Simulation summary

HgCd2Te2Se (Cmc2_1) by HSE06 hybrid DFT → computed electronic band gap 1.01 eV
Ag4Al7 (C2/m) by r2SCAN meta-GGA → maximum ρλ over the transport axes 13.6 ×10⁻¹⁶ Ω m²
Fm-3m ScSb(100) on P63/mmc LaSeF(10-10) by r2SCAN+rVV10 → minimum interfacial distance 2.02 Å, interface dipole Δ 0.539 eV
SrMn2NAs (Cmcm) by r2SCAN50 → computed electronic band gap 3.73 eV
CuZnGe2O6 (C2/c) by r2SCAN meta-GGA → E_f -1.53 eV per atom
Mg4Au3Bi (R-3m) by r2SCAN meta-GGA → Vzz at the Bi nucleus 36.4 ×10²¹ V/m², quadrupole asymmetry parameter for bismuth 0.00, magnitude of e²qQ/h at the Bi site 371 MHz, highest zero-field quadrupole resonance frequency of the Bi nuclei 61.9 MHz
FeNiGa2 (P4/mmm) by r2SCAN+SOC → spin magnetization 0.54 T
half-Heusler MgAgSb by DFT (PBEsol) → electrical resistivity at 300 K 23.9 μΩ cm
OsCl4F2 (P-1) by r2SCAN+rVV10 → Vzz at the F nucleus 12.7 ×10²¹ V/m², quadrupole asymmetry parameter for fluorine 0.10
Cu2NiMn3O8 (R-3m), (10-11) slab, a half layer of Mn termination above Cu by r2SCAN meta-GGA → local magnetic moment of the topmost Mn atoms 3.73 μ_B, local magnetic moment of the topmost Ni atoms 1.60 μ_B
Cs3MoS4 (Pnma) by r2SCAN+rVV10 → E_f -1.25 eV per atom
YNbO4 (I4_1/amd) by r2SCAN meta-GGA → rms vibrational amplitude of yttrium along a single axis at T = 0 K 0.037 Å, rms vibrational amplitude of niobium along a single axis at T = 0 K 0.034 Å, rms vibrational amplitude of oxygen along a single axis at T = 0 K 0.064 Å
Ta8Ga (I4/mmm) by PET-OMat-S (machine-learned potential) → bulk modulus B0 176 GPa
gamma-MoC (P-6m2) by DFT (PBEsol) → mean density of states in a window of roughly ±0.2 eV centred on EF 0.213 states/eV per atom, mean magnitude of the group velocity on the Fermi surface 5.672 10⁵ m/s, Voigt–Reuss–Hill shear modulus 255.4 GPa, E_VRH 623.3 GPa, single-crystal elastic constant C11 649.4 GPa, single-crystal elastic constant C12 229.4 GPa
BeCdSn2As4 (I-4) by r2SCAN+rVV10 → Vzz at the Be nucleus 0.015 ×10²¹ V/m², quadrupole asymmetry parameter for beryllium 0.00, magnitude of e²qQ/h at the Be site 0.020 MHz, highest zero-field quadrupole resonance frequency of the Be nuclei 0.010 MHz, Vzz at the Cd nucleus -2.11 ×10²¹ V/m², quadrupole asymmetry parameter for cadmium 0.00
SnSiO4 (Cmmm), at 5 GPa by r2SCAN meta-GGA → volume per atom 9.7 A^3/atom
CaZrTiIr2 (I-4m2), 193Ir Mössbauer spectrum by r2SCAN meta-GGA → Ir isomer shift relative to Ir metal 2.82 mm/s
C14H14B2N2O12Pt (P-1) by r2SCAN+rVV10 → distance to the convex hull 230 meV atom⁻¹, E_coh per atom 5.19 eV per atom, mass per unit volume 2.42 g/cm³, formation energy per atom including spin-orbit coupling -0.679 eV per atom
BaIBr (Pnma) by r2SCAN meta-GGA → mass per unit volume 5.020 g/cm³, ⟨dNN⟩ 3.416 Å, unit-cell parameter a 8.784 Å, b 5.109 Å, c lattice constant 10.15 Å, avg. NN distance at the I site (3 neighbors) 3.684 Å; vs lab value: BaIBr (Pnma): density 5.2 g/cm³ (single crystal, Eu-doped)
Hf2Ti2Se5S3 (P1) by HISS → directionally averaged hole effective mass (harmonic mean) 0.265 mₑ
NbMnGa (Imma) by r2SCAN meta-GGA → maximum integrated spin magnetization within an atomic sphere 3.20 μ_B, energy difference E_non-AM − EAM between the most stable non-altermagnetic and altermagnetic orders -41 meV per magnetic atom
YMg2Al (P4/mmm) by r2SCAN meta-GGA → bulk modulus B0 53 GPa
AgAl (P4/mmm) by LAK → volume per atom 17.6 A^3/atom; vs lab value: AgAl (R-3m): volume 17.18 Å³/atom (diffraction)
CsMoP2O7 (P2_1/c) by r2SCAN+U → Vzz at the Cs nucleus -8.49 ×10²¹ V/m², quadrupole asymmetry parameter for cesium 0.68, magnitude of e²qQ/h at the Cs site 0.704 MHz, highest zero-field quadrupole resonance frequency of the Cs nuclei 0.144 MHz, Vzz at the Mo nucleus -1.07 ×10²¹ V/m², quadrupole asymmetry parameter for molybdenum 0.36